1. C$_{8}$H$_{9}$BrN$_{2}$O (No. 4): r²SCAN+rVV10 calculated least direct gap 4.08 eV
2. NbV$_{3}$O$_{8}$ (No. 8): r²SCAN+U calculated least direct gap 1.14 eV
3. zirconium(IV) molybdate (No. 164): HSE06 calculated least direct gap 4.68 eV
4. Na3Sc3TiS8 (R-3m): r2SCAN calculated least direct gap 1.28 eV
5. lithium orthothiosilicate (No. 63): HSE06 calculated least direct gap 4.13 eV
6. alpha-FeP4 (P21/c): HSE06+D3 calculated least direct gap 2.17 eV [measured: band gap 0.32 eV (monoclinic, 300 K, thermal gap, twice the resistivity activation energy, resistivity vs temperature)]
7. CaMg$_{2}$RuH$_{8}$ (No. 164): HSE06 calculated least direct gap 4.52 eV, calculated band gap with spin-orbit coupling 3.67 eV
8. LiScHfO4 (Imma): HSE06 calculated least direct gap 5.48 eV, calculated band gap with spin-orbit coupling 5.44 eV, calculated least direct gap with spin-orbit coupling 5.44 eV
9. K5AuAs2 (P63/mmc): HSE06 calculated least direct gap 1.10 eV, calculated band gap with spin-orbit coupling 1.00 eV
10. C$_{10}$H$_{14}$N$_{4}$O$_{4}$S (No. 43): HSE06 calculated least direct gap 4.08 eV, calculated band gap with spin-orbit coupling 4.08 eV
11. C15H15Cl2N3O4 (P-1): HSE06 calculated least direct gap 4.45 eV, calculated band gap with spin-orbit coupling 4.45 eV
12. MgGeO3 (P63/mmc): r2SCAN calculated least direct gap 3.04 eV [measured: MgGeO3 (Pbca): optical gap 5.68 eV (polycrystal, 295 K, diffuse reflectance)]
13. MgSeO4 (Cmcm): GW (G₀W₀@r²SCAN) calculated least direct gap 6.99 eV, quasiparticle weight at valence top 0.79, quasiparticle weight at conduction bottom 0.85, calculated band gap with spin-orbit coupling 6.87 eV, calculated least direct gap with spin-orbit coupling 6.99 eV
14. C$_{16}$H$_{8}$O$_{8}$Th (No. 15): HSE06 calculated least direct gap 3.87 eV, calculated band gap with spin-orbit coupling 3.87 eV, calculated least direct gap with spin-orbit coupling 3.87 eV
15. ordered Mg$_{0.75}$Hg$_{0.25}$Te (No. 121): HSE06 calculated least direct gap 2.28 eV
16. PuGeF$_{7}$ (No. 4): r2SCAN calculated least direct gap 0.93 eV, calculated band gap with spin-orbit coupling 0.84 eV
17. Hf$_{3}$Ni$_{4}$As$_{4}$ (No. 121): r2SCAN calculated least direct gap 0.94 eV, calculated band gap with spin-orbit coupling 0.60 eV
18. Tl$_{2}$Ni$_{3}$PtS$_{6}$ (No. 164): HSE06 calculated least direct gap 1.88 eV, calculated band gap with spin-orbit coupling 1.53 eV, calculated least direct gap with spin-orbit coupling 1.89 eV
19. CaHPO$_{3}$·H$_{2}$O (No. 14): HSE06 calculated least direct gap 8.13 eV, calculated band gap with spin-orbit coupling 8.11 eV
20. HgAsBr (No. 11): HSE06 calculated least direct gap 1.99 eV, calculated band gap with spin-orbit coupling 1.79 eV, calculated least direct gap with spin-orbit coupling 1.98 eV
21. Ag$_{2}$PbInF$_{8}$ (No. 2): r2SCAN calculated least direct gap 0.09 eV, calculated band gap with spin-orbit coupling 0.05 eV
22. CaLa2VO6 (R-3): HSE06 calculated least direct gap 2.94 eV
23. C$_{5}$H$_{5}$BO$_{4}$ (No. 14): HSE06 calculated least direct gap 3.50 eV, calculated band gap with spin-orbit coupling 3.50 eV
24. CaCO3 (Pnma): r2SCAN calculated least direct gap 5.53 eV